DFT results

TiRh$_{2}$Al$_{5}$ (Cm, no. 8), under uniaxial strain of +1.6% in the [001] direction, other dimensions fixed
functional: DFT (r2SCAN)
average nearest-neighbor distance ⟨d$_{NN}$⟩: 2.561 Å
minimum distance from Ti to its nearest neighbors: 2.705 Å
distance from Ti to its farthest first-shell neighbor: 3.406 Å

ZrIr (Pmma)
functional: DFT (PBEsol)
atomic volume: 17.3 Å³/atom
expt.: ZrIr (Pm-3m): volume = 18.26 Å³/atom (diffraction)

La$_{2}$RuIrGe$_{4}$ (Amm2, no. 38)
functional: DFT (r2SCAN)
bulk modulus: 110 GPa

Sc$_{2}$CuZn (P4/mmm, no. 123)
functional: DFT (r2SCAN)
number of 3d electrons per scandium atom in filled states: 2.0
band center ε_3d − E$_{F}$ of occupied Sc states: -1.73 eV
number of 3d electrons per copper atom in filled states: 9.7
band center ε_3d − E$_{F}$ of occupied Cu states: -3.25 eV
number of 3d electrons per zinc atom in filled states: 9.9
band center ε_3d − E$_{F}$ of occupied Zn states: -7.32 eV

Ni$_{2}$ZrRuCl$_{12}$ (P2/c, no. 13)
functional: r²SCAN+U+rVV10
remark: the magnetic order is undecided
largest local moment: 1.66 Bohr magnetons
J$_{s}$: 0.06 T
energy of the lowest non-ferromagnetic order relative to the ferromagnetic state: -10 meV per magnetic atom

Pd$_{2}$GeSb (P2$_{1}$/c, no. 14)
functional: DFT (r2SCAN)
first-neighbor distance r(Pd–Ge): 2.50 Å
first-neighbor distance r(Pd–Sb): 2.71 Å

Y$_{3}$GeSe$_{2}$ (Immm, no. 71)
functional: DFT (r2SCAN)
first-neighbor distance r(Y–Ge): 2.84 Å
first-neighbor distance r(Y–Se): 2.90 Å

CaMgZn$_{2}$H$_{8}$ (P$\bar{3}$, no. 147)
functional: r²SCAN shifted to the HSE06 gap
photon energy at which the direct absorption coefficient reaches 1 μm⁻¹: 4.79 eV
theoretical optical absorption onset relative to E$_{g}$: 0.31 eV
photon energy at which the direct absorption coefficient reaches 10 μm⁻¹: 4.83 eV
direct-transition absorption coefficient α(589 nm): 0.00 per μm
limiting efficiency of a 0.5-micrometre-thick solar cell based on the direct absorption spectrum: 0.0 %

ZnInGaTeS$_{3}$ (P1, no. 1)
functional: r²SCAN+rVV10
electron effective mass along an axis tilted 9 degrees from [1$\bar{1}$0]: 0.20 mₑ
electron effective mass along an axis tilted 9 degrees from [11$\bar{1}$]: 0.21 mₑ
electron effective mass along an axis tilted 14 degrees from [111]: 0.29 mₑ

YSc2AgN (P4/mmm)
functional: DFT (r2SCAN)
logarithmic volume derivative of the magnetic moment: 0.22

ZnInGaO$_{4}$ (R3m, no. 160), cobalt at the zinc position (Co$_{Zn}$)
functional: the study of a defect (r²SCAN, against HSE06's band edges)
defect formation energy at mid-gap under the most favorable growth conditions: -0.33 eV

Ca$_{2}$TiVO$_{6}$ (C2/m, no. 12)
functional: r²SCAN+U
CBM effective mass: 0.97 mₑ

SnTeI6 (C2/m)
functional: r²SCAN+rVV10
V$_{zz}$(Sn): -15.6 ×10²¹ V/m²
asymmetry parameter η of the Sn EFG tensor: 0.07
V$_{zz}$(Te): -67.4 ×10²¹ V/m²
asymmetry parameter η of the Te EFG tensor: 0.05

Ge$_{2}$N$_{3}$H (Cmc2$_{1}$, no. 36)
functional: DFT (r2SCAN)
formation enthalpy: -0.21 eV per atom

HfMo$_{5}$Ge$_{2}$ (P$\bar{4}$m2, no. 115)
functional: DFT (PBEsol)
lowest zone-centre optic mode frequency (negative when imaginary): 133.8 cm⁻¹
phonon-limited basal-plane resistivity at 300 K: 24.46 uOhm cm
phonon-limited resistivity along the c axis at 300 K: 36.65 uOhm cm
total EPC strength λ: 0.464
mean free path of electrons at 300 K: 4.976 nm

Gd$_{2}$W$_{2}$O$_{9}$ (P2$_{1}$/c, no. 14), T/K = 300
functional: DFT (r2SCAN)
ω at 50% κ$_{ph}$ accumulation (100 nm grains): 53 cm⁻¹
ω at 90% κ$_{ph}$ accumulation (100 nm grains): 228 cm⁻¹